First-principles data

[PBE0] Cs3TaO4 (P63mc): electronic part of the relative permittivity (ε_el) = 2.53, lowest zone-centre optical mode frequency = 22 cm⁻¹, highest phonon frequency at Γ with the non-analytical term correction = 845 cm⁻¹
[HSE] Mg3Al2Si3O12 (Ia-3d): electronic part of the relative permittivity (ε_el) = 2.88, index of refraction (n) = 1.70, birefringence δ = 0.000, electronic zero-frequency reflectivity R(0) = 0.067, electronic polarizability = 17.3 Å³ per formula unit [expt.: refractive index = 1.71 (pyrope, natural gem variety (Cape ruby))]
[r²SCAN] triclinic RbY(SeO3)Cl2 (P-1): electronic part of the relative permittivity (ε_el) = 2.65, lattice contribution to the static dielectric constant = 4.47, index of refraction (n) = 1.63, birefringence δ = 0.091, electronic zero-frequency reflectivity R(0) = 0.057, electronic polarizability = 16.4 Å³ per formula unit
[HSE] KCeSiS4 (P21): electronic part of the relative permittivity (ε_el) = 4.29, index of refraction (n) = 2.07, birefringence δ = 0.251, electronic zero-frequency reflectivity R(0) = 0.122, electronic polarizability = 22.0 Å³ per formula unit
[HSE] orthorhombic SnCO3 (Pnma): electronic part of the relative permittivity (ε_el) = 3.62, index of refraction (n) = 1.90, birefringence δ = 0.306, electronic zero-frequency reflectivity R(0) = 0.097, electronic polarizability = 7.60 Å³ per formula unit
[HSE] rhombohedral La2CoMnO6: electronic part of the relative permittivity (ε_el) = 5.93, index of refraction (n) = 2.44, birefringence δ = 0.046, electronic zero-frequency reflectivity R(0) = 0.175, electronic polarizability = 17.5 Å³ per formula unit [expt.: La2CoMnO6 (monoclinic double perovskite, P21/c): electronic permittivity = 3.84 (ceramic, 300 K, infrared reflectivity)]
[r²SCAN] monoclinic Ba2(TeO2)(TeO3) (Pm): electronic part of the relative permittivity (ε_el) = 3.92, lattice contribution to the static dielectric constant = 7.11, index of refraction (n) = 1.98, birefringence δ = 0.114, electronic zero-frequency reflectivity R(0) = 0.108, electronic polarizability = 22.0 Å³ per formula unit
[HSE] tetragonal Mg2ZnCrN4 (I-42m): electronic part of the relative permittivity (ε_el) = 5.87, index of refraction (n) = 2.42, birefringence δ = 0.258, electronic zero-frequency reflectivity R(0) = 0.173, electronic polarizability = 13.8 Å³ per formula unit
[HSE] monoclinic NaFeZr2F11 (C2/m): electronic part of the relative permittivity (ε_el) = 2.14, index of refraction (n) = 1.46, birefringence δ = 0.017, electronic zero-frequency reflectivity R(0) = 0.035, electronic polarizability = 14.3 Å³ per formula unit
[HSE] monoclinic TlBe2F5 (C2/c): electronic part of the relative permittivity (ε_el) = 2.19, index of refraction (n) = 1.48, birefringence δ = 0.027, electronic zero-frequency reflectivity R(0) = 0.037, electronic polarizability = 7.73 Å³ per formula unit
[HSE] monoclinic Ni2VO3(PO4) (Cm): electronic part of the relative permittivity (ε_el) = 3.98, index of refraction (n) = 2.00, birefringence δ = 0.049, electronic zero-frequency reflectivity R(0) = 0.110, electronic polarizability = 14.5 Å³ per formula unit
[r²SCAN] RbErO2 (R-3m): electronic part of the relative permittivity (ε_el) = 3.45, lattice contribution to the static dielectric constant = 10.6, index of refraction (n) = 1.86, birefringence δ = 0.094, electronic zero-frequency reflectivity R(0) = 0.090, electronic polarizability = 7.12 Å³ per formula unit